Ca$_{3}$GeN (space group No. 221) | r2SCAN (remark: without LO-TO splitting) | maximum zone-center phonon frequency (no LO-TO splitting) 351 cm-1
MnNi$_{6}$Al (space group No. 123) | r²SCAN with spin–orbit coupling | spin part of the magnetisation 0.85 T; vs measured: Mn0.5Al0.5Ni3 (alloy, Pm-3m): saturation moment per atom 0.465 μB (Spontaneous magnetisation extrapolated to 0 K)
SrMg$_{2}$Ti$_{2}$O$_{7}$ (space group No. 44), -1% uniaxial strain along [100] | MACE-MPA-0 (machine-learned potential) | strain energy E$_{s}$ 0.635 meV atom⁻¹ | uniaxial stress (+ tensile, − compressive) -1.742 GPa
K2MnF5·H2O (space group P21/m) | r²SCAN+U | total magnetic moment per atom 0.00 μB per atom
RbNa$_{2}$Sn$_{2}$Br$_{7}$ (space group No. 44) | r²SCAN+rVV10 shifted to the HSE06 gap | long-wavelength limit of the optical refractive index n$_{∞}$ 2.27 | high-frequency dielectric constant 5.18 | 589 nm refractive index 2.50 | optical anisotropy Δn in the long-wavelength limit 0.245 | birefringence value (Δn) at λ = 589 nm 0.279 | threshold energy for direct absorption of 1 per micrometer 1.57 eV
monolayer ZrSe3 on VS2 | r²SCAN+rVV10 | ideal work of separation (unrelaxed) 0.315 J/m2 | interface distance d 3.296 angstrom | contact work function 5.669 eV | E$_{vac}$(with sheet) − E$_{vac}$(without sheet) -0.171 eV
Ti2PdPt2 (space group P4/mbm) | r2SCAN | spectral reflectance R(λ) at 450 nm 48 % | spectral reflectance R(λ) at 550 nm 53 % | spectral reflectance R(λ) at 633 nm 52 % | spectral reflectance R(λ) at 650 nm 51 %
non-crystalline TaN (atomic ratio Ta:N = 75:25) | r2SCAN (remark: a learned potential made the glass) | density 15.075 g/cc | CN_avg 10.983 | mean nearest-neighbour bond distance 2.805 angstrom | energy of formation ΔE$_{f}$ -0.443 eV atom⁻¹
CaMnCoAs$_{2}$ (space group No. 8) | r2SCAN | log-log slope of magnetic moment versus volume 0.55 | B 55.4 GPa
CsAgIrF$_{6}$ (space group No. 5) | r2SCAN | number of electrons in occupied 5p states per Cs atom 6.0 | VBM-referenced center of mass of the occupied Cs 5p partial DOS -6.83 eV | number of electrons in occupied 4d states per Ag atom 9.9 | VBM-referenced center of mass of the occupied Ag 4d partial DOS -1.29 eV | number of electrons in occupied 5d states per Ir atom 6.4 | VBM-referenced center of mass of the occupied Ir 5d partial DOS -3.22 eV
ZnBeS$_{2}$ (space group No. 26) | r2SCAN | effective mass of electrons along the crystallographic b axis 0.28 m_0 | electron effective mass along [001] 0.50 m_0 | electron m* (∥ a) 0.73 m_0
monolayer WSeS stacked on monolayer ZrSSe | r²SCAN+rVV10 | interlayer adhesion energy 15.60 meV/Å^2 | interlayer separation 3.36 angstrom | interface dipole (ID) -0.053 eV
La$_{6}$Ru$_{3}$Te (space group No. 11) | r2SCAN | N(E$_{F}$) with SOC 0.49 per eV per atom
LiCa$_{2}$NS (space group No. 123) | LAK | effective mass of electrons 0.42 m_0
SrSnO3 (space group Cmcm) | HSE06 | enthalpy of formation -2.20 eV atom⁻¹
RbLiI2 (space group Cmcm) | LDA (remark: without LO-TO splitting) | maximum zone-center phonon frequency (no LO-TO splitting) 339 cm-1
SrMo2O4(AsO4)2 (space group P21/c), at 600 K | r2SCAN | cubic anharmonic force as a percentage of the harmonic force at classical thermal displacements 20 | 100 × τ$_{4ph}$⁻¹/τ$_{total}$⁻¹ for heat-carrying modes 20 | wave-like tunneling share of κ$_{L}$ in percent 51
CoGa(BO3)2 (space group R-3), temperature: 300 | r²SCAN+U | phonon thermal conductivity κ$_{ph}$ in the direction where it is highest, from the Boltzmann equation with r2SCAN+U at 300 K 30.15 W/mK | directionally averaged isotopically pure lattice thermal conductivity κ$_{lat}$ at 300 K from the Boltzmann transport equation with r²SCAN+U 29.51 W/mK | relative weight of four-phonon processes in the scattering of heat-conducting phonons at 300 K (r2SCAN+U Boltzmann transport) 2.6 % | phonon mean free path at 50% cumulative lattice thermal conductivity at 300 K (BTE, r2SCAN+U) 88.2 nm | r2SCAN+U phonon thermal conductivity in the a direction at 300 K from Boltzmann transport theory 30.15 W/mK | lattice thermal conductivity along the b axis at 300 K (BTE, r2SCAN+U) 30.15 W/mK
OsSn$_{2}$ (space group No. 140), +3% uniaxial strain along [100] | PBEsol (remark: doubtful: the cell's symmetry or starting geometry may have kept it from a lower structure) | DOS near E$_{F}$ (about ±0.2 eV) 0.875 states/eV per atom | strain energy E$_{s}$ 9.814 meV atom⁻¹ | uniaxial stress (+ tensile, − compressive) 5.113 GPa
MnIrCoSn (space group No. 216) | PET-OMat-S (machine-learned potential) | isotropic aggregate V$_{P}$ 4.756 km/s | polycrystalline transverse sound velocity 2.406 km/s | Debye temperature Θ$_{D}$ from the average sound velocity 326.7 K
Cu2ZnIn2S5 (space group Cm), In vacancy, site 2a at 0.8 0 0.82, in the growth that favours it most | r²SCAN with HSE06 band edges (remark: further charges may be stable) | defect formation energy with E$_{F}$ halfway between the VBM and CBM 1.50 eV
Ba$_{3}$Pt$_{2}$Zn$_{2}$As$_{4}$ (space group No. 12) | r2SCAN | volume per atom 24.5 Å^3/atom
LiSr$_{3}$IrO$_{6}$ (space group No. 15) | r2SCAN | F$_{vib}$ including zero-point energy at 50 K 55 meV atom⁻¹ | F$_{vib}$ including zero-point energy at 100 K 53 meV atom⁻¹ | F$_{vib}$ including zero-point energy at 200 K 41 meV atom⁻¹ | F$_{vib}$ including zero-point energy at 298 K 22 meV atom⁻¹ | F$_{vib}$ including zero-point energy at 600 K -77 meV atom⁻¹ | F$_{vib}$ including zero-point energy at 1000 K -265 meV atom⁻¹
TiVO$_{4}$ (space group No. 31), at 300 K | r²SCAN+U | lattice thermal conductivity along the a axis within a single 100 nm grain 9.9 W/mK | lattice thermal conductivity along the b axis within a single 100 nm grain 9.5 W/mK | c-axis lattice thermal conductivity of a single 100 nm grain 4.3 W/mK